Calculated properties

- gamma-manganese selenide, pH: 7: a Pourbaix diagram (r2SCAN, with tabulated energies of ions and oxides) ΔG$_{pbx}$ (pH 7, 1.23 V) 3.15 eV atom⁻¹, proportion of atoms other than O and H forming aqueous or gaseous species at 1.23 V and pH 7 50 %, Pilling–Bedworth ratio for the O-containing solids formed at pH 7 and 1.23 V 0.5
- ordered ZnTe$_{0.5}$Se$_{0.5}$ (space group R3m), pH: 7: a Pourbaix diagram (r2SCAN+rVV10, with tabulated energies of ions and oxides) ΔG$_{pbx}$ (pH 7, 1.23 V) 2.78 eV atom⁻¹, proportion of atoms other than O and H forming aqueous or gaseous species at 1.23 V and pH 7 33 %, Pilling–Bedworth ratio for the O-containing solids formed at pH 7 and 1.23 V 0.7